DFT results

## Hg2PtCa (Cmcm)
r²SCAN results
bulk modulus B: 75 GPa

## Rh4Ba3 (Immm)
r²SCAN results
magnetic moment: 0.0 Bohr magnetons per atom

## BaRa (Pm-3m)
r²SCAN results
majority-minus-minority spin polarisation of the current: 0.0 %

## AuCs6SbTe (Imm2)
r2SCAN+rVV10 results
formation energy per atom: -0.7 eV/atom

## U9B2N9 (Cmmm)
r²SCAN results
V/N: 14 Å^3/atom

## ordered Sn0.5Si0.5O2 (I-4)
GGA-PBEsol results
elastic stiffness c33: 34.63 GPa
elastic stiffness c44: 11.78 GPa
Poisson's ratio (Hill): 0.233
longitudinal wave velocity of the polycrystalline aggregate: 3.331 km s⁻¹
polycrystalline shear wave velocity: 1.966 km s⁻¹
Debye temperature derived from elastic moduli: 248.7 K

## ReVCl6 (P-31m)
r2SCAN+U+rVV10 results
density: 3.90 g cm⁻³
signed distance to the hull of all other phases (positive above): 24 meV/atom

## ordered LiMg0.5Hg0.5 (Fm-3m)
r²SCAN results
electrical resistivity of a square nanowire 8 nm wide at 300 K (r2SCAN): 20.3 μΩ cm

## RuMn2Ba3O9 (R3m)
r2SCAN+U results
density: 6.37 g cm⁻³
signed distance to the hull of all other phases (positive above): 11 meV/atom

## Al3P2As (Pmn21)
PET-OMat-S+D3(BJ) (machine-learned potential) results
formation energy per atom: -0.5 eV/atom

## β-Mg3As2, -1% biaxial strain in the (10-10) plane
revTPSS results
effective mass of electrons: 0.31 m_e

## Cd4CsAs3 (P4/mmm)
r²SCAN results
shear modulus μ: 16 GPa
elastic modulus (E): 42 GPa

## B2 IrAl (Pm-3m), at 4 GPa
PET-MAD-S 1.6 (machine-learned potential) results
V/N: 13 Å^3/atom

## Na3MoO3F3 (R3)
DD-r2SCANH with spin-orbit coupling results
DD-r²SCANH E_g(min. direct) − E_g(fundamental): 0.14 eV

## Cu2NaSi (R-3m)
phonons alone in PBEsol, at 300 K results
electronic mean free path ℓ at T = 300 K: 12.6 nm

## CaGa2 (Fd-3m)
AM05 results
V/N: 20 Å^3/atom

## mohite (SnCu2S3), (010) surface, 11.4 Å film
GGA-PBEsol results
remark: doubtful: the gap is so narrow that the bands may be crossed or inverted
calculated direct band gap: 0.105 eV

## ordered Sn0.5Ge0.5O2 (I41/a)
HSE06@PBE results
calculated direct band gap: 2.974 eV

## NiK2P2 (Cmcm)
GGA-PBE results
density: 2.63 g cm⁻³
signed distance to the hull of all other phases (positive above): -33 meV/atom
cohesive energy: 3.18 eV/atom

## B2AsSb (R3m), +3% uniaxial strain along [0001], other dimensions held
r²SCAN results
directionally averaged hole effective mass (harmonic mean): 0.216 m_e
strain energy: 12.38 meV/atom
longitudinal stress in uniaxial tension (+) or compression (−): 8.106 GPa

## AgBe2AlS4 (R3m)
r²SCAN results
density: 3.57 g cm⁻³
signed distance to the hull of all other phases (positive above): 45 meV/atom
cohesive energy: 4.26 eV/atom

## Ru3Ta2Ti (P4/mmm)
MACE-MPA-0 (machine-learned potential) results
V/N: 15 Å^3/atom

## A-site-ordered perovskite Mn4Cu3CaO12
r²SCAN results
shear modulus μ: 136 GPa
elastic modulus (E): 340 GPa

## BiCrO3 (C2)
PBE+U results
maximum magnetic moment on an individual atom: 2.26 μ_B
μ_0M_s: 0.37 T
min(E_non-FM) − E_FM: 3 meV per magnetic atom
experiment: BiCrO3 (C2/c): saturation moment per atom = 0.01 μB (in a saturating field, approximate weak net moment of antiferromagnet, below 120 K); BiCrO3 (C2/c): ordered moment = 2.55 μB (for Cr, by neutron diffraction)

## HfZr2Se4S2 (P-3m1)
HSE06 results
calculated minimum direct band gap: 1.72 eV

## Sn3Ni12Te2 (C2/m)
r2SCAN, with faces that a learned potential relaxed and DFT didn't results
E_f (5 nm NP, from slabs relaxed by MLIP, not DFT): -0.005 eV/atom

## CuFeO5P (Pnma)
r²SCAN results
formation energy per atom: -1.8 eV/atom

## CrSO4·H2O (C2/c)
GGA-PBE results
magnetic moment: 0.0 Bohr magnetons per atom

## antifluorite Li2Se (Fm-3m), -2% uniaxial strain along [111]
PET-MAD-S 1.6 (machine-learned potential) results
directionally averaged lattice thermal conductivity κ_L at 300 K: 12.28 W/m·K
lattice contribution to the thermal conductivity normal to the c axis at 300 K: 12.12 W/m·K
κ_L along the c axis at 300 K: 12.61 W/m·K
directionally averaged lattice thermal conductivity at 300 K without isotope scattering: 13.48 W/m·K

## Na3TaTe4 (I-43m), compare: mixture
RPBE results
RPBE band gap: 0.97 eV

## PCl4Br (Cm)
r2SCAN+D4 results
V/N: 30 Å^3/atom

## TaBaS3 (P63/mmc)
r²SCAN results
density: 5.81 g cm⁻³
cohesive energy: 5.53 eV/atom
DOS at the Fermi level: 0.23 per eV per atom
experiment: density = 5.8 g/cm³ (hexagonal, BaVS3 type)